Computed values

Task: estimate the r2SCAN+U result for the calcium lanthanum manganese oxide CaLaMn$_2$O$_6$ in Pmn2$_1$, orthorhombic.
Answer: calculated band gap in the semiconducting spin channel 3.44 eV

Task: estimate the r²SCAN result for VS in Cmcm.
Answer: effective mass of holes in the b direction 2.2 m0, a-axis hole mass m$_h$,a 4.8 m0 and hole eff. mass (c direction) 5.9 m0

Task: estimate the r2SCAN+rVV10 result for palladium ditelluride (PdTe$_2$) in Pnma, orthorhombic.
Answer: ħω_p (intraband, unscreened) 3.85 eV, minimum unscreened ħω_p over polarizations 3.58 eV, lowest plasmon energy 17.46 eV, −ε$_1$/ε$_2$ at 633 nm 0.55, solar-weighted absorptance of an optically thick sample 32 % and luminous transmittance T$_{lum}$ for a 10 nm thin film 20 %
In experiments on PdTe2 (P-3m1), the plasma energy is 4.5 eV (roughly, in the basal plane, at a low temperature, from the optical conductivity's spectral weight, on a single crystal).

Task: estimate the r²SCAN result for the Sr-Al compound SrAl$_7$ in Fm$\bar{3}$m, cubic.
Answer: second-order elastic constant C$_{11}$ 105 GPa, second-order elastic constant C$_{12}$ 40.3 GPa and second-order elastic constant C$_{44}$ 52.1 GPa

Q: What does r2SCAN shifted to the HSE06 gap give for In2CrZr2S6 in C2/m?
A: The long-wavelength index of refraction is 3.35, the ε$_∞$ is 11.2, the real refractive index (589 nm) is 3.06, the optical anisotropy Δn in the long-wavelength limit is 0.472, the optical anisotropy Δn (589 nm) is 0.689 and the direct-transition absorption onset at α = 1 × 10⁴ cm⁻¹ is 1.02 eV.

Task: estimate the r²SCAN result for the platinum zinc arsenide Pt$_8$Zn$_2$As in P4/mmm, tetragonal.
Answer: Zn-site V$_{zz}$ -0.04 ×10²¹ V/m², As-site V$_{zz}$ 2.22 ×10²¹ V/m², η$_Q$(As) 0.00, As quadrupolar coupling magnitude 16.7 MHz and highest NQR transition frequency for As 8.34 MHz

Q: What does mBEEF give for Sn3Pb2Si3 in P3m1 (on the lattice of Sn3Ge2Si3)?
A: The average DOS within approximately ±0.2 eV of the Fermi level is 0.103 states/eV per atom.

Q: What does PBEsol give for the scandium carbide Sc$_4$C$_3$ in I$\bar{4}$3d, cubic?
A: The calculated gap between the highest occupied and lowest unoccupied levels is 0.193 eV and the calculated widest gap in the density of states around E$_F$ is 0.274 eV.

Q: What does r²SCAN give for the strontium manganese copper arsenide SrMnCuAs$_2$ in I$\bar{4}$m2, tetragonal?
A: The magnetisation μ$_{0M}$ is 0.45 T and the Fermi-level spin polarization is 100 %.

Q: What does G0W0 with spin-orbit coupling give for β-quartz-type aluminium arsenate?
A: The calculated band gap is 8.12 eV.

Task: estimate the r2SCAN+rVV10 shifted to the HSE06 gap result for C$_5$H$_7$Cl$_2$N$_5$O in Pnma, orthorhombic.
Answer: long-wavelength index of refraction 1.76, ε$_∞$ 3.11, real refractive index (589 nm) 1.80, optical anisotropy Δn in the long-wavelength limit 0.366, optical anisotropy Δn (589 nm) 0.407 and V$_d$ 26

Task: estimate the r2SCAN+rVV10 result for orthorhombic AlInN$_2$(010) [wurtzite (10-10)] with a cubic Na(110) overlayer (remark: this method failed a lab check: work of separation).
Answer: separation work 1.37 J/m²

Q: What does r2SCAN + SOC give for K$_2$AtCl in R$\bar{3}$m, rhombohedral?
A: The valence-band spin splitting Δ$_v$ is 0.00 meV, the coefficient α of the SOC-induced valence-band spin splitting is 0.00 eV Å, the CB spin splitting is 0.00 meV and the linear spin-splitting coefficient of the conduction band is 0.00 eV Å.

Q: What does SevenNet-l3i5 (machine-learned potential) give for Au3Ag2 in C2/m (+2.4% biaxial strain in the (001) plane)?
A: The lowest zone-centre optic mode frequency (negative when imaginary) is 56.23 cm⁻¹.

Task: estimate the r2SCAN+rVV10 result for Fm-3m Al(110) on Pnma NdGaO3(001) (remark: this method failed a lab check: work of separation).
Answer: separation work 1.87 J/m²

Task: estimate the r²SCAN result for Zn$_7$S$_5$SeTe in R3m, rhombohedral.
Answer: enthalpy of formation -0.86 eV per atom

Task: estimate the SevenNet-0 (machine-learned potential) result for the Pd-Cu-In compound PdCu$_4$In in F$\bar{4}$3m, cubic.
Answer: enthalpy of formation -0.09 eV per atom

Task: estimate the r2SCAN + SOC result for Mo$_3$Te$_4$Se$_2$ in P$\bar{6}$m2, hexagonal.
Answer: valence-band spin splitting Δ$_v$ 220 meV and CB spin splitting 16 meV

Task: estimate the HSE06 + SOC result for p-type conduction in FeSi-type PdAl.
Answer: thermopower at 300 K for a doping level of 1e+18 cm⁻³ 13 μV/K, thermopower at 300 K for a doping level of 1e+19 cm⁻³ 13 μV/K, thermopower at 300 K for a doping level of 1e+20 cm⁻³ 13 μV/K and thermopower at 300 K for a doping level of 1e+21 cm⁻³ 15 μV/K

Task: estimate the HSE06 result for V$_5$Sb(PO$_4$)$_6$ in P1, triclinic.
Answer: magnitude of the largest V magnetic moment within atomic spheres 1.64 μB

Q: What does r²SCAN give for Na2Li2OsO6 in P-31m?
A: The calculated smallest direct gap including spin–orbit coupling (SOC) is 1.63 eV.

Task: estimate the r²SCAN result for Sr3Ag2Al7 in R-3m.
Answer: closest Ag–Al contact distance 2.71 Å, NN Al–Al separation 2.84 Å, closest Sr–Ag contact distance 3.33 Å and closest Sr–Al contact distance 3.36 Å

Task: estimate the r2SCAN+rVV10 result for CsLi2Br2Cl in Cmcm.
Answer: calculated band gap 5.45 eV

Q: What does G₀W₀@r2SCAN give for cubic BaNbO$_3$?
A: The reduction in band dispersion at E$_F$ by G₀W₀ corrections to r²SCAN is 9 %, the occupied quasiparticle bandwidth from one-shot GW on r2SCAN is 1.01 eV and the quasiparticle residue Z$_F$ at the Fermi surface in G₀W₀ starting from r2SCAN is 0.64.